Within r²SCAN, V5Fe4Ru in P4/mmm is found to have a density of states at the Fermi level of 0.99 per eV per atom.
RuAl$_2$ in I4/mmm, No. 139 (biaxial ε$_∥$ = -1.5%, (100) plane) was studied in BLYP, where its computed band gap E$_g$ equals 0.00 eV. Measurements on unstrained RuAl2 (Fddd) find a band gap of 0.3 eV (polycrystal, 95% dense, Arrhenius fit of resistivity above 500 K).
Within r²SCAN, Y$_2$Ge$_2$O$_7$ in P4$_3$2$_1$2, No. 96 is found to have a computed band gap E$_g$ of 4.69 eV.
Within SevenNet-0 (machine-learned potential), C15 NbCo2 in Fd-3m (+3% uniaxial strain along [111], other dimensions held) is found to have a lowest zone-centre optic mode frequency (negative when imaginary) of 29.90 1/cm.
Sc$_3$Zr$_2$TaN$_6$ in C2/m, No. 12 was studied in r²SCAN, where its Sc 3d orbital occupancy per atom equals 1.5, its E$_F$-referenced center of mass of the occupied Sc 3d partial DOS equals -4.16 eV, its Zr 4d orbital occupancy per atom equals 2.4, its E$_F$-referenced center of mass of the occupied Zr 4d partial DOS equals -4.47 eV, its Ta 5d orbital occupancy per atom equals 3.1 and its E$_F$-referenced center of mass of the occupied Ta 5d partial DOS equals -4.50 eV.
Within PBEsol, Sr$_2$BiSb$_2$ in Immm, No. 71 is found to have a cell volume per atom of 32.4 Å³/atom.
Ba$_2$Sr$_2$Au in P4/mmm, No. 123 was studied in r²SCAN, where its worst-axis ρ$_{0λ}$ equals 39.8 ×10⁻¹⁶ Ω m².
A neutral Mg-on-Zn antisite defect (Mg$_\text{Zn}$) in Mg$_2$Cd$_2$ZnTe$_5$ in Cm, No. 8 (relative to the pure elements, supercell of 40 atoms) was studied in HSE06 (remark: doubtful: it includes the strain energy of another functional's geometry), where its formation energy equals -0.93 eV.
Within r2SCAN with HSE06 band edges, interstitial As in quartz-type BAsO4 in P3121 (remark: further charges may be stable) is found to have a ZPL energy for hole capture by the -1 charge state of 3.40 eV, an E$_{rel}$ (h⁺ capture at q = -1) of 1.23 eV, an average phonon energy for hole capture in charge state -1 of 52 meV, a lower bound on the electron–phonon coupling strength (Huang–Rhys S) for hole capture at defect charge -1 of 23.7, a classical hole capture barrier (q = -1) of 0.96 eV and an emission peak energy for radiative hole capture in charge state -1 of 2.17 eV.
Within r²SCAN, Y$_2$In$_3$Si in Pmm2, No. 25 is found to have a mean net atomic charge of Y from Bader analysis of 1.53 e, a mean net atomic charge of In from Bader analysis of -0.65 e and a mean net atomic charge of Si from Bader analysis of -1.10 e.
Within r2SCAN-L, InLaPd2 in R-3m is found to have a cell volume per atom of 22.5 Å³/atom. Measurements on InLaPd2 (P63/mmc) find a volume of 21.84 Å³/atom (293 K, diffraction).
Within r2SCAN+rVV10, amorphous Ge50Zn40Al10 oxide (remark: a learned potential made the glass) is found to have a harmonic lattice specific heat C$_V$ at 500 K of 0.617 J/(g K) and a harmonic lattice specific heat C$_V$ at 600 K of 0.641 J/(g K).
Ta$_2$Sn$_2$S$_7$Se in P3m1, No. 156 was studied in MVS, where its density of states N(E) averaged over approximately E$_F$ ± 0.4 eV equals 0.285 states/eV per atom.
Within r2SCAN+D3(BJ)-ATM+SOC, HfZrS$_2$Te$_2$ in Cm, No. 8 is found to have a density of states N(E) averaged over approximately E$_F$ ± 0.2 eV of 0.081 states/eV per atom.
Within r²SCAN, RhPd$_4$Pt$_5$ in P4/mmm, No. 123 is found to have a volume-normalised absorption cross-section of a small spherical particle in water over 400–700 nm of 11 μm²/μm³ and a volume-normalised absorption cross-section of a small spherical particle in water over 700–1350 nm of 2.1 μm²/μm³.
Within r²SCAN, low-temperature libethenite (Cu$_2$(PO$_4$)(OH)) (300 K) is found to have a median speed of heat-carrying phonons of 1.9 km s⁻¹.
Within r2SCAN+U, Li4Fe3GaO8 in R-3m is found to have a closest Ga–O contact distance of 2.01 Å, a closest Fe–O contact distance of 2.03 Å and a closest Li–O contact distance of 2.14 Å.
Within r2SCAN+rVV10, Sr$_2$GaSiP in P2$_1$/m, No. 11 (remark: may be too low, without LO-TO splitting) is found to have a phonon cut-off frequency ν$_{max}$ of 388 1/cm.
Ti$_3$Ir$_2$Ga in P4/mmm, No. 123 was studied in r²SCAN (remark: metallic, and in good metals electrons carry most of the heat), where its Pugh's ratio B/G equals 1.96, its longitudinal speed of sound equals 5.15 km s⁻¹, its transverse sound velocity equals 2.84 km s⁻¹, its average sound velocity equals 3.16 km s⁻¹, its θ$_D$ equals 379 K and its minimum lattice thermal conductivity equals 0.97 W m-1 K-1.
PtGe$_4$ in P4/nbm, No. 125 was studied in r²SCAN, where its absorptive part of the interband relative permittivity at 0.5 eV equals 105, its absorptive part of the interband relative permittivity at 0.75 eV equals 75, its absorptive part of the interband relative permittivity at 1 eV equals 46, its absorptive part of the interband relative permittivity at 1.25 eV equals 46, its absorptive part of the interband relative permittivity at 1.5 eV equals 42 and its absorptive part of the interband relative permittivity at 2 eV equals 35.
A neutral Si-on-Ge antisite defect (Si$_\text{Ge}$) (next to 2 Si and 2 Sn) in ordered Sn$_{0.1}$Ge$_{0.2}$Si$_{0.7}$ in Imm2, No. 44 (periodic cell with 50 atoms) was studied in GFN1-xTB (tight binding), where its computed widest band gap in the vicinity of the Fermi level equals 0.238 eV and its computed energy gap between occupied and unoccupied states equals 0.238 eV.
Within r2SCAN+U, CaBiCr$_2$O$_8$ in F222, No. 22 is found to have an O 2p orbital occupancy per atom of 4.8 and an E$_F$-referenced center of mass of the occupied O 2p partial DOS of -4.37 eV.
Within HSE06 + SOC, electrons in Lu2Si2O7 in P21/c is found to have a thermopower at 600 K for a doping level of 1e+18 cm⁻³ of -483 μV/K, a thermopower at 600 K for a doping level of 1e+19 cm⁻³ of -288 μV/K and a thermopower at 600 K for a doping level of 1e+20 cm⁻³ of -117 μV/K.
SrRh$_5$P$_3$ in Cmcm, No. 63 was studied in r²SCAN, where its closest Rh–P contact distance equals 2.21 Å and its closest Sr–P contact distance equals 3.23 Å.